Simulation summary

PET-OMAD-S (machine-learned potential) run on Mg3NF3 (Pm-3m), (111)-plane biaxial strain: -1.2% finished: average volume per atom = 10.5 Å³ per atom; vs measured: unstrained Mg3NF3 (Pm-3m): volume = 10.71 Å³/atom (diffraction)
r2SCAN run on AlTi2N MAX phase finished: average volume per atom = 13.1 Å³ per atom
PBE run on Hf4PbSnBa2O12 (Pmm2) finished: average volume per atom = 14.7 Å³ per atom
r2SCAN run on Nb4C3S (R-3m) finished: average volume per atom = 12.5 Å³ per atom